{"compound": "monoclinic vanadium sulfide VS₂", "space_group": "C2/m", "method": "r2SCAN+rVV10", "V 3d orbital occupancy per atom": 3.7, "barycentre of the filled part of the V 3d band referenced to the Fermi energy [eV]": -2.96, "S 3p orbital occupancy per atom": 4.4, "barycentre of the filled part of the S 3p band referenced to the Fermi energy [eV]": -3.46}
{"compound": "ZnF₂(100)/perovskite CaSnO₃(100), fit 2", "method": "r2SCAN+rVV10", "W_sep [J/m²]": 1.93, "shortest interatomic distance across the interface [angstrom]": 1.86, "interface dipole [eV]": 0.359}
{"compound": "rhombohedral intermetallic Sr₂RuGa", "space_group": "R3m", "system": "(0001) in-plane biaxial strain of -1.5%", "method": "r2SCAN", "volume [Å3/atom]": 32.3}
{"compound": "La2Zn2Ga", "space_group": "Cmmm", "method": "r2SCAN", "DOS at E_F [per eV per atom]": 0.89}
{"compound": "rhombohedral ordered Sn₀.₂₅Ge₀.₆₂₅Si₀.₁₂₅", "space_group": "R3m", "method": "PBEsol", "minimum optical phonon frequency ω_min at the Γ point (imaginary modes negative) [cm⁻¹]": 31.87}
{"compound": "tetragonal intermetallic MnPd₃Zn₁₂", "space_group": "P4/mmm", "method": "r2SCAN", "Drude plasma energy ħΩ_p [eV]": 7.02, "Fermi velocity v_F (rms) [×10⁵ m/s]": 9.08, "electrical resistivity times electron MFP [×10⁻¹⁶ Ω m²]": 10.1, "lowest free-carrier plasma energy [eV]": 6.44, "ω_p,max [eV]": 7.29, "best-axis ρλ [×10⁻¹⁶ Ω m²]": 9.18}
{"compound": "monoclinic silver copper fluoride Ag₂Cu₂F₇", "space_group": "C2/m", "method": "r2SCAN+U", "mean Bader basin volume V_Bader of Ag [Å^3]": 16.9, "mean Bader basin volume V_Bader of Cu [Å^3]": 9.0, "mean Bader basin volume V_Bader of F [Å^3]": 12.8}
{"compound": "rock-salt YN", "system": "using the r²SCAN-relaxed structure", "method": "DD-r2SCANH with spin-orbit coupling", "calculated minimum direct energy gap [eV]": 1.55, "experiment": "smallest direct gap 1.45 eV (powder, optical absorption edge)"}
{"compound": "Zn6SSeTe4", "space_group": "P3m1", "method": "Stillinger-Weber (force field)", "minimum optical phonon frequency ω_min at the Γ point (imaginary modes negative) [cm⁻¹]": 32.79}
{"compound": "In4As3P", "space_group": "Pmm2", "method": "r2SCAN+rVV10", "root mean square displacement (RMSD) of P along the crystallographic a axis at 298 K [angstrom]": 0.098, "u_rms(P) along b at 298 K [angstrom]": 0.100, "u_rms,∥c(P, 298 K) [angstrom]": 0.102}
{"compound": "monoclinic AgAu(CN)₄", "space_group": "P2/c", "method": "r2SCAN", "elastic stiffness constant C11 [GPa]": 59.8, "elastic stiffness constant C12 [GPa]": 24.7, "elastic stiffness constant C13 [GPa]": 37.2, "elastic stiffness constant C22 [GPa]": 16.7, "elastic stiffness constant C23 [GPa]": 16.9, "elastic stiffness constant C33 [GPa]": 28.7}
{"compound": "double perovskite Ba2ScTaO6", "space_group": "Fm-3m", "system": "Sc on Ta's site, in the growth that favours it most", "method": "r2SCAN with HSE06 band edges", "remark": "further charges may be stable", "formation energy with the Fermi level at midgap [eV]": -1.30}
{"compound": "C2/c GdNbO4(110) on R-3 CaSnF6(01-12)", "method": "r2SCAN+rVV10", "W_sep [J/m²]": 0.80, "shortest interatomic distance across the interface [angstrom]": 2.31, "interface dipole [eV]": -1.48}
{"compound": "hexagonal intermetallic AgCuSn", "space_group": "P6̄m2", "method": "PBEsol", "C44 [GPa]": -8.29}
{"compound": "Mg2CoRh5B2", "space_group": "P4/mbm", "method": "r2SCAN", "total magnetic moment per atom [μ_B/atom]": 0.32}
{"compound": "tetragonal intermetallic SrSc₂Pd₃", "space_group": "P4/mmm", "method": "r2SCAN", "ε′(633 nm)": -6.0, "ε_2 at 633 nm": 9.1}